Simulation summary

Compound	Symmetry	Case	Method	Result	experiment
Hf6HgBi2	P-62m	-	HSE06	calculated Eg 0.00 eV	-
Ca2MgRuO6	P21/c	-	r2SCAN	electronic density of states at the Fermi level N(EF) 0.41 per eV per atom	-
Zr3Au2In	P4/mmm, no. 123	V_{Zr}^0 (next to 8 Au and 4 Zr), 24-site supercell	r2SCAN+SOC	density of states within about 0.4 eV of the Fermi energy 0.842 states/eV per atom	-
TlAsTe2	R3m, no. 160	-	r2SCAN+rVV10	rigidity modulus 20 GPa; Young's modulus E 51 GPa	-
Sc2TeSe2	Fdd2	-	r2SCAN+rVV10	V/N 25.7 Å3/atom	-
BiInSe3	R3m, no. 160	Sn_{In}, under the most favorable growth conditions for the defect	r2SCAN+rVV10 with HSE06 band edges	formation energy for EF in the middle of the band gap 0.20 eV	-
cubic cesium cadmium chloride	Pm-3m, no. 221	-	MS-PBEl	V/N 30.8 Å3/atom	volume 28.12 Å³/atom (diffraction)
Ba2CeAlS5	Cmc21, no. 36	-	r2SCAN+rVV10	nearest-neighbour Al–S distance 2.20 Å; nearest-neighbour Ce–S distance 2.72 Å; nearest-neighbour Ba–S distance 3.12 Å	-